Simulation summary

Task: estimate the HSE06 result for PbBi₂Po₄ (R-3m).
Answer: calculated band gap 0.25 eV

Q: What does r2SCAN with HSE06 band edges give for Ag vacancy in AgCu2AsS4 (I-42m) (in the growth that favours it most)?
A: The defect formation energy at mid-gap is 0.15 eV.

Q: What does r2SCAN+U give for MnF₃ (manganese(III) fluoride) (Pm-3m)?
A: The plasma frequency ω_p is 3.15 eV, the RMS Fermi velocity is 6.50 ×10⁵ m/s, the ρλ is 33.1 ×10⁻¹⁶ Ω m² and the spin polarization of the current is 100 %.

Q: What does r2SCAN+rVV10 give for amorphous Ta-Hf-O (cation ratio Ta:Hf = 69:31) (remark: a learned potential made the glass)?
A: The material density is 7.885 g cm⁻³, the Young modulus is 89.031 GPa, the mean cation coordination number is 5.805, the average bond length d_avg is 2.008 Å and the energy of formation ΔE_f is -3.210 eV per atom.

Task: estimate the r2SCAN+U result for SrCuCrF₆ (P-1) (remark: the magnetic order is undecided).
Answer: net spin moment 0.33 μB/atom

Task: estimate the r2SCAN result for MnCoAl₂ (P4/mmm).
Answer: formation energy per atom -0.41 eV per atom

Task: estimate the r2SCAN with spin–orbit coupling result for Ba₂RuOF₆ (Cc).
Answer: valence-band spin splitting 16 meV and conduction band spin-splitting energy 43 meV

Task: estimate the an estimate of Ce³⁺'s light (PBEsol ΔSCF and a learned potential's force constants) result for BaSr(CN₂)₂ (P4/nbm) (site: Ba).
Answer: estimated ΔE_Stokes(Ce³⁺) 0.36 eV and estimated FWHM of each of the two Ce³⁺ emission bands at 300 K 242 meV

Q: What does r2SCAN with HSE06 band edges give for VZn3 on AlGaAs2(110) (remark: this method failed its lab check)?
A: The Schottky barrier Φ_n is 1.05 eV and the Schottky barrier Φ_p is 0.69 eV.

Q: What does r2SCAN give for Ti₂ReGa₂ (P4/mbm)?
A: The electronic density of states near the Fermi level (within about 0.2 eV) is 0.354 states/eV per atom.

Q: What does r2SCAN give for KBaB5O9 (P21/c)?
A: The RMS atomic displacement (B, a axis, 298 K) is 0.079 Å, the rms displacement of B along the b axis at 298 K is 0.097 Å, the root mean square atomic displacement (B, ∥ c, 298 K) is 0.092 Å, the RMS atomic displacement (O, a axis, 298 K) is 0.090 Å, the rms displacement of O along the b axis at 298 K is 0.119 Å and the root mean square atomic displacement (O, ∥ c, 298 K) is 0.103 Å.

Q: What does r2SCAN+rVV10 shifted to the HSE06 gap give for C₁₇H₁₁ClO₂ (P2₁)?
A: The n_∞ is 1.89, the ε_inf is 3.55, the RI at 589 nm is 1.98, the optical birefringence (λ → ∞) is 0.285, the birefringence at 589 nm is 0.398 and the Abbe coefficient is 10.

Q: What does r2SCAN give for VMnIr2 (Pmm2)?
A: The V 3d PDOS per atom integrated over occupied states is 3.9, the centre of gravity of the occupied V 3d states with respect to the Fermi energy is -2.29 eV, the Mn 3d PDOS per atom integrated over occupied states is 5.6, the centre of gravity of the occupied Mn 3d states with respect to the Fermi energy is -3.18 eV, the Ir 5d PDOS per atom integrated over occupied states is 8.0 and the centre of gravity of the occupied Ir 5d states with respect to the Fermi energy is -3.62 eV.

Task: estimate the r2SCAN+rVV10 result for Sr₂La₄As₃N₂ (I4/mmm).
Answer: real permittivity ε′ at 633 nm 9.3 and imaginary relative permittivity (2nk) at 633 nm 5.8

Q: What does PBEsol give for Zr₃Ti₃Ge₂P (P-62m)?
A: The softest optical mode frequency at q = 0 (negative if unstable) is 144.5 cm^-1.

Task: estimate the MACE-MPA-0 (machine-learned potential) result for BiAlO₃ (P2₁/m).
Answer: modulus of rigidity (Hill average) 38.66 GPa, E_VRH 98.73 GPa, Poisson's ratio ν_H in the Hill approximation 0.277, polycrystalline P-wave velocity 4.303 km s⁻¹, S-wave velocity of the polycrystalline material 2.389 km s⁻¹ and Debye temperature Θ_D from the average sound velocity 329.3 K

Task: estimate the r2SCAN result for La8Co4In (C2/m).
Answer: stiffness matrix element C46 -0.8 GPa

Q: What does r2SCAN+rVV10 give for Na6MnTe4 (P63mc) (at 300 K)?
A: The lattice thermal conductivity κ_L is 0.63 W m⁻¹ K⁻¹, the isotope-pure lattice thermal conductivity (LTC) is 0.63 W m⁻¹ K⁻¹, the κ_lat (grain size 100 nm) is 0.53 W m⁻¹ K⁻¹, the lattice thermal diffusivity (D_lat) is 0.47 mm²/s, the constant-volume volumetric heat capacity ρc_v is 1.34 MJ/(m³ K) and the C_v-weighted anharmonic phonon linewidth as % of frequency is 5.3.

Task: estimate the r2SCAN with HSE06 band edges result for interstitial yttrium (Yᵢ) in Y₃AlO₆ (Cmc2₁).
Answer: zero-phonon line for hole capture in charge state +2 4.37 eV, relaxation energy for hole capture in charge state +2 0.88 eV, avg. phonon energy (h⁺ capture at q = +2) 61 meV, lower-bound estimate of the Huang–Rhys parameter S for hole trapping in charge state +2 14.5, crossing-point barrier for nonradiative multiphonon hole capture by the center in charge state +2 3.43 eV and PL peak position for radiative hole capture by the +2 charge state 3.48 eV

Task: estimate the BEEF-vdW result for Sc substituting for Hf (10-fold site) in Hf3Te2 (I4/mmm) (1 in 15).
Answer: substitution energy 0.17 eV

Task: estimate the HSE06 result for KBS₂ (potassium metathioborate) (R-3c).
Answer: calculated band gap 3.76 eV

Q: What does r2SCAN+rVV10 give for SrPuH2Cl8 (C2/m)?
A: The E_above_hull is 55 meV/atom, the cohesive energy is 3.52 eV per atom, the D_calc is 3.17 g cm⁻³ and the formation energy with SOC is -1.795 eV per atom.

Q: What does r2SCAN give for KIn₅S₈ (C2/m)?
A: The bulk modulus is 43 GPa.

Task: estimate the r2SCAN+U result for Li₆Mn₅SbO₁₂ (C2).
Answer: principal component of the electric field gradient at the antimony site 9.61 ×10²¹ V/m², EFG asymmetry (Sb) 0.18, Sb quadrupolar coupling constant C_Q (absolute value) 126 MHz and frequency of the uppermost Sb NQR line 37.6 MHz